Formula & Space group & Theory & Result & observed \\
\hline
tetragonal CmTlPb$_{2}$Po$_{4}$ & I4/mmm & DFT (r2SCAN) & maximum local magnetic moment 6.89 Bohr magnetons; volume magnetization μ$_{0M}$ 0.00 T; energy gain of the FM state over the most stable alternative spin configuration -4 meV per magnetic atom & - \\
tetragonal MnNiZn & P4mm & DFT (PBE) & maximum local magnetic moment 3.41 Bohr magnetons; volume magnetization μ$_{0M}$ 0.00 T; modulus of the electron spin polarization P(E$_{F}$) 0.0 %; energy gain of the FM state over the most stable alternative spin configuration -38 meV per magnetic atom & - \\
trigonal Cr$_{3}$SeBr$_{7}$ & P3m1 & r²SCAN+rVV10 & maximum local magnetic moment 2.89 Bohr magnetons; volume magnetization μ$_{0M}$ 0.38 T; energy gain of the FM state over the most stable alternative spin configuration 2 meV per magnetic atom & - \\
hexagonal CaMnTeO$_{6}$ & P6$_{3}$22 & r²SCAN+U & maximum local magnetic moment 2.61 Bohr magnetons; volume magnetization μ$_{0M}$ 0.00 T; energy gain of the FM state over the most stable alternative spin configuration -1 meV per magnetic atom & - \\
orthorhombic FeCrBr$_{4}$ & P2$_{1}$2$_{1}$2 & r²SCAN+U+rVV10 & maximum local magnetic moment 3.60 Bohr magnetons; volume magnetization μ$_{0M}$ 0.00 T; energy gain of the FM state over the most stable alternative spin configuration -23.7 meV per magnetic atom & - \\
monoclinic iron(III) phosphate (FePO$_{4}$) & C2 & r²SCAN+U & maximum local magnetic moment 3.85 Bohr magnetons; volume magnetization μ$_{0M}$ 0.00 T; energy gain of the FM state over the most stable alternative spin configuration -23 meV per magnetic atom & FePO4 (Pnma): ordered moment 4.15 μB (for Fe, at 2 K, by neutron diffraction, on a powder) \\
rhombohedral Ca$_{3}$Mn$_{2}$Ni$_{7}$ & R$\bar{3}$m & DFT (r2SCAN) & maximum local magnetic moment 3.61 Bohr magnetons; volume magnetization μ$_{0M}$ 0.65 T; modulus of the electron spin polarization P(E$_{F}$) 43 %; energy gain of the FM state over the most stable alternative spin configuration 13 meV per magnetic atom & - \\
Sr7Mn7O19 & P2/m & r²SCAN+U & maximum local magnetic moment 3.18 Bohr magnetons; volume magnetization μ$_{0M}$ 0.00 T; energy gain of the FM state over the most stable alternative spin configuration -20 meV per magnetic atom & - \\